Computed values

K6HCl3 in P3m1 was studied in r²SCAN, where its transparency bandwidth above the lowest plasmon energy equals 3.10 eV, its energy width of the hyperbolic regime equals 0.45 eV, its C*_ab equals 87, its L* colour parameter equals 55, its a* value equals 14 and its b* component in CIE L*a*b* color space equals 86.
Cs2V5O13 in I4mm was studied in r2SCAN+U, where its theoretical minimum direct band gap equals 1.49 eV.
Within GGA-PBE, tetragonal silver indium sulfide is found to have a ΔH_f of -0.44 eV atom⁻¹.
GeSiC2 in P-4m2, #115 was studied in GGA-PBE, where its theoretical band-gap energy equals 1.50 eV.
Within r²SCAN, MgMoB4 in P6/mmm, #191 is found to have a volumetric mass density of 5.00 g/cc, an atomization energy per atom of 5.66 eV atom⁻¹ and a DOS at E_F of 0.161 per eV per atom.
C4N5S3Cl3 in P2_1/m, #11 was studied in r2SCAN+D4, where its ΔH_f equals 0.14 eV atom⁻¹.
Within r²SCAN, barium nickel fluoride (BaNiF4) in Cmc2_1, #36 is found to have a volumetric mass density of 5.21 g/cc, a signed distance to the hull of all other phases (positive above) of 0 meV/atom and an atomization energy per atom of 4.94 eV atom⁻¹.
Pt2GeSi in P4/mmm, #123 was studied in GGA-PBEsol, where its ρλ figure of merit for basal-plane transport equals 8.776 10⁻¹⁶ Ω m² and its c-axis resistivity–mean free path product equals 7.955 10⁻¹⁶ Ω m².
Al3PAs2 in I-4m2, #119 was studied in GGA-PBE, where its mean atomic volume equals 22.8 Å3/atom.
Y2Os3Al7Si2 in Cmcm, #63 was studied in a learned potential, Reuss's bound at 300 K, on a structure that the potential relaxed and DFT didn't, where its K_R (300 K, MLIP) equals 138.3 GPa.
Within strained cells' levels (r2SCAN, without spin-orbit coupling), Be2PdS3 in P42/mmc (temperature: 300, bands: hse06, carriers: holes, doping: 19) is found to have a hole deformation potential of 1.0 eV.
RbAcTiO4 in P2_1/c, #14 was studied in r²SCAN, where its stabilization energy due to electron self-trapping equals 1.02 eV, its self-trapped electron level depth equals 2.34 eV and its energy level below the CBM of an electron self-trapped on Ti equals 2.34 eV.
Ba2NiRhO6 in Fm-3m, #225 was studied in r2SCAN+U, where its mean atomic volume equals 12.9 Å3/atom.
Within GGA-PBE, Ta6Co7 in R-3m is found to have a compression modulus of 233 GPa.
Within PBE+rVV10L, GeZnSSe in P-6m2, #187 (remark: doubtful: the gap is so narrow that the bands may be crossed or inverted) is found to have a theoretical E_g (direct) of 0.274 eV.
CaAuSb in P63/mmc was studied in DFT-LDA, where its mean atomic volume equals 23.9 Å3/atom. In the lab, it shows a volume of 23.85 Å³/atom (diffraction).
lithium tetraborate (Li2B4O7) in I4_1cd, #110 was studied in r²SCAN, where its theoretical band-gap energy equals 6.58 eV. Experiment gives Li2B4O7 (I41cd) an optical gap of 7.3 eV (absorption edge).
Bi2InAlS5 in P3m1, #156 was studied in optB86b-vdW, where its mean atomic volume equals 24.2 Å3/atom.
Rb4Ta3SbO12 in Pm, #6 was studied in r²SCAN, where its signed distance to the hull of all other phases (positive above) equals 40 meV/atom.
CsCl-type ruthenium aluminide was studied in r²SCAN, where its mean atomic volume equals 13.3 Å3/atom. As measured, RuAl (Pm-3m) has a volume of 13.39 Å³/atom (diffraction).
Within r2SCAN, from the optical spectrum, BaPt2In2 in I4/mmm is found to have a free-carrier plasma energy of 5.33 eV.
Within GGA-PBEsol, BaCd3O4 in Pm-3m, #221 is found to have a mean atomic volume of 15.1 Å3/atom.
YIrSn in P-62m, #189 was studied in r²SCAN, where its DOS at E_F equals 0.80 per eV per atom.
KAu(IO3)4 in C2, #5 was studied in DD-r2SCANH with spin-orbit coupling, where its theoretical band-gap energy equals 4.69 eV.